* Bi2Se2S (No. 62): r2SCAN+rVV10 enthalpy of formation -0.4 eV per atom
* LiCuIn2Te4 (No. 82): PBEsol Debye temperature from elastic constants 175.6 K
* delta′-NbN (No. 194), +2% (0001) biaxial strain: SevenNet-0 (machine-learned potential) minimum optical phonon frequency ω_min at the Γ point (imaginary modes negative) 95.36 1/cm
* LaPd2Al2 (P4/nmm), (100) surface, 8.8 Å film: PBEsol work function φ 3.9 eV
* Ir3Sn2S2 (No. 166): PW91 atomic volume 19 Å³ per atom
* rutile SnO2 (001) (No. 136), d_slab = 9.7 Å: optB86b-vdW calculated E_gap 0.5 eV; vs experimental value: bulk SnO2 (rutile, P42/mnm): band gap 3.8 eV (powder, UV-vis-NIR diffuse reflectance)
* Ca2Pd4P3 (No. 119): r2SCAN net magnetic moment μ 0.0 Bohr magnetons per atom
* GaAl2Sb3 (No. 156): PBEsol D_calc 4.650 g/cm^3, mean NN distance 2.659 Å, unit-cell parameter a 4.350 Å, c-axis length 10.65 Å, average distance from the Sb site to its 4 nearest neighbors 2.664 Å
* YGaCCl2 (No. 160): rev-vdW-DF2 atomic volume 20 Å³ per atom
* 10^20.23 cm⁻³ Be-doped GaSb from growth at 700 °C and anion share 0.7: r2SCAN log10 of the free hole concentration p in cm⁻³ 20.23, E_A − E_V 0.00997 eV, log₁₀ of the charge carried by compensating defects in e per cm³ 15.12, solute supersaturation Δμ -0.202 eV
* Cu2ZnO4 (I41/amd): revPBE+D3(BJ) minimum optical phonon frequency ω_min at the Γ point (imaginary modes negative) 90.90 1/cm
* Lu2Be3Si3C6 (No. 157): r2SCAN enthalpy of formation -0.2 eV per atom
* Pb2Nd2O7 (Fd-3m), temperature: 300: r2SCAN r2SCAN Boltzmann-transport lattice thermal conductivity κ_l along the best-conducting direction at 300 K 6.40 W m-1 K-1, isotropic average of the lattice thermal conductivity tensor at 300 K without isotopic disorder (phonon Boltzmann equation, r2SCAN meta-GGA) 6.42 W m-1 K-1, Γ_4ph/Γ_total of heat-carrying phonons at 300 K (r2SCAN, BTE) 6 %, mean free path above which phonons carry half of the heat at 300 K (Boltzmann transport, r²SCAN) 77.9 nm
* CuSc3SiS7 (No. 173): r2SCAN highest piezoelectric coupling k² for thickness-longitudinal vibration 7.2 %, maximum longitudinal piezoelectric strain coefficient 16.0 pC/N, maximum longitudinal piezoelectric constant e_33 1.13 C/m2, maximum effective transverse piezoelectric coefficient e31,f 0.88 C/m2, highest longitudinal piezoelectric g constant 88.0 mV m/N, highest thin-film figure of merit for energy harvesting (e31,f²/ε) 4.0 GPa
* YZnAlC2 (No. 156): DD-r2SCANH with spin-orbit coupling calculated E_gap 0.9 eV
* SrAu4As2 (No. 166): HSE06 with spin-orbit coupling HSE06+SOC band gap 0.00 eV, topological bandgap E_g,topo (HSE06) 0.00 eV
* Ga4P3As (No. 38): PBEsol (remark: doubtful) static k value 13
* ZnSb2 (Pna21): r2SCAN+rVV10 min. optical phonon freq. (Γ point) 40 1/cm, ω_max(Γ) with LO–TO splitting 217 1/cm
* Tc3O8F5 (No. 2): r2SCAN+rVV10 enthalpy of formation -1.7 eV per atom
* Sn5ZnO6 (No. 6), sheet, 1L: PBE+D3(BJ) cleavage energy E_cl 0.5 J m-2
* LuGa (Cmcm), (010) surface: PBE work function φ 3.1 eV
* SiGe (P-6m2), Al substituting for Si (next to 4 Si), 1 in 36: GFN1-xTB (tight binding) calculated energy separation between the highest filled and lowest empty states 0.000 eV
* Sc2SiI2 (R-3m): r2SCAN+rVV10 atomic volume 28 Å³ per atom
* RuCuNb2 (No. 123): MACE-MPA-0 (machine-learned potential) minimum optical phonon frequency ω_min at the Γ point (imaginary modes negative) 67.43 1/cm